Computed values

| Crystal | Space group | System | measured | Method | Remark | Result |
|---|---|---|---|---|---|---|
| AgBiS2 | C2/c | - | - | r²SCAN | - | modulus of rigidity 10 GPa; E 28 GPa |
| C11H12O3 | C2 | - | - | r2SCAN+rVV10 | - | hole effective mass along b 4.6 mₑ; effective hole mass along the crystallographic c axis 7.8 mₑ |
| Cd2TiO4 | P4322 | - | - | HSE06 | - | net magnetic moment μ 0.00 μB/atom |
| Hg(NO3)(OH) | P21/c | - | - | r2SCAN+rVV10 | - | N-site V_zz 0.34 ×10²¹ V/m²; H-site V_zz 3.10 ×10²¹ V/m²; EFG asymmetry parameter η at the H site 0.09 |
| wurtzite InP | - | n-type conduction | - | r2SCAN + SOC | - | S at carrier concentration 1e+18 cm⁻³ and T = 300 K -191 μV K⁻¹; S at carrier concentration 1e+19 cm⁻³ and T = 300 K -62 μV K⁻¹ |
| ScZr3Sn2C2 | P3m1 | - | - | r²SCAN | - | modulus of rigidity 83.9 GPa; E 206 GPa; Poisson's ratio (μ) 0.23; mass per unit volume 6.65 g/cm³; bulk modulus (K) 127 GPa; elastic anisotropy index Aᵁ 0.01 |
| Ni5AuTe8 | F-43m | - | - | r²SCAN | metallic, and in good metals electrons carry most of the heat | Pugh's ratio B/G 3.12; longitudinal sound velocity v_L 3.80 km/s; transverse speed of sound 1.80 km/s; Debye velocity 2.03 km/s; Debye temperature 213 K; minimum lattice thermal conductivity κ_min 0.51 W/m·K |
| BaSO3 | P21/m | - | - | r²SCAN | - | magnitude of the S quadrupole coupling constant 33.6 MHz; highest nuclear quadrupole resonance frequency of sulfur 16.8 MHz |
| ZnAl2S4(110) with a MnSb(10-10) overlayer | - | - | - | r2SCAN+rVV10 | - | shortest film–substrate distance 2.34 Å; interface dipole potential 0.24 eV |
| CrGeOS | R3m | - | - | r2SCAN+rVV10 | - | O 2p orbital occupancy per atom 5.0; occupied O 2p band center relative to the Fermi level -5.31 eV; S 3p orbital occupancy per atom 4.3; occupied S 3p band center relative to the Fermi level -3.59 eV |
| chalcopyrite CuGaTe2 | - | +3% uniaxial strain along [100] | - | PET-OMat-S (machine-learned potential) | - | average volume per atom 28.5 Å^3/atom |
| Mn2Pd8Sn | C2/m | - | - | r²SCAN | - | Mn 3d orbital occupancy per atom 5.4; occupied Mn 3d band center relative to the Fermi level -3.23 eV; Pd 4d orbital occupancy per atom 9.4; occupied Pd 4d band center relative to the Fermi level -2.80 eV; Sn 5s orbital occupancy per atom 1.3; occupied Sn 5s band center relative to the Fermi level -8.18 eV |
| Cs3TaS2Se2 | Fmm2 | +2% biaxial strain in the (001) plane | - | TASK | - | theoretical band gap E_g 3.64 eV |
| HfAu4Zn2 | R-3m | - | - | r²SCAN | - | unscreened free-electron (Drude) plasma energy 5.28 eV; lowest unscreened intraband plasma energy over electric-field directions 4.13 eV; lowest-energy plasmon 11.82 eV; plasmonic FOM (−Re ε/Im ε) at 633 nm 0.50; fraction of incident sunlight absorbed by an opaque specimen 31 %; light transmittance τ_v of a 10 nm layer 26 % |
| Li4GeS4 | Pnma | - | volume = 18.59 Å³/atom (diffraction) | r²SCAN | - | average volume per atom 18.7 Å^3/atom |
| LaPtPO | P4/nmm | on the lattice of LaPtAsO | - | r²SCAN | - | mean distance to the closest neighbouring atom 2.418 Å; average distance from the P site to its 4 nearest neighbors 2.413 Å |